Computed values

Q: What does HSE06 give for C11H8AgN3O3S (P-1)?
A: The theoretical minimum direct band gap is 3.80 eV and the theoretical E_g (with SOC) is 3.78 eV.

Task: estimate the r²SCAN result for Fr3Li2F5 (Fmm2).
Answer: theoretical minimum direct band gap 6.00 eV, theoretical E_g (with SOC) 5.56 eV and theoretical SOC-corrected minimum direct gap 5.77 eV

Q: What does r2SCAN+U give for Zn2FeScO5 (Pm)?
A: The theoretical minimum direct band gap is 1.82 eV.

Task: estimate the HSE06 result for CrSbF10 (P2_1/c).
Answer: theoretical minimum direct band gap 3.13 eV and theoretical E_g (with SOC) 3.13 eV

Task: estimate the r²SCAN result for Cu2MgIn2S5 (Cm).
Answer: theoretical minimum direct band gap 0.42 eV

Task: estimate the HSE06 result for LiAgIn2Te4 (I-42m).
Answer: theoretical minimum direct band gap 1.22 eV

Q: What does HSE06 give for hexagonal Li2O2?
A: The theoretical minimum direct band gap is 4.45 eV.
In the lab, Li2O2 (P63/mmc) shows an optical gap of 3.0 eV (powder, 295 K, UV/Vis diffuse reflectance).

Task: estimate the HSE06 result for FrFeF6 (R-3m).
Answer: theoretical minimum direct band gap 4.05 eV and theoretical E_g (with SOC) 3.94 eV

Task: estimate the HSE06 result for K3InAs2 (Ibam).
Answer: theoretical minimum direct band gap 1.30 eV and theoretical E_g (with SOC) 1.28 eV

Task: estimate the r2SCAN+rVV10 result for LiTl2Cl3 (Pnma).
Answer: theoretical minimum direct band gap 3.29 eV and theoretical E_g (with SOC) 3.02 eV

Q: What does HSE06 give for K3NpF6 (P2_1/c)?
A: The theoretical minimum direct band gap is 2.64 eV.

Q: What does HSE06 give for (C4H10O2N)Cl·H2O (P1)?
A: The theoretical minimum direct band gap is 6.63 eV and the theoretical E_g (with SOC) is 6.60 eV.

Task: estimate the r²SCAN result for Na2AuAs (Cmcm).
Answer: theoretical minimum direct band gap 0.62 eV and theoretical E_g (with SOC) 0.44 eV

Task: estimate the HSE06 result for NaCaBr2Cl (Cmcm).
Answer: theoretical minimum direct band gap 5.55 eV and theoretical E_g (with SOC) 5.49 eV

Q: What does HSE06 give for Fr3PbHg2F9 (P-3m1)?
A: The theoretical minimum direct band gap is 3.97 eV, the theoretical E_g (with SOC) is 2.63 eV and the theoretical SOC-corrected minimum direct gap is 3.87 eV.

Task: estimate the HSE06 result for ZnH2C4O4 (C2/c).
Answer: theoretical minimum direct band gap 4.72 eV and theoretical E_g (with SOC) 4.69 eV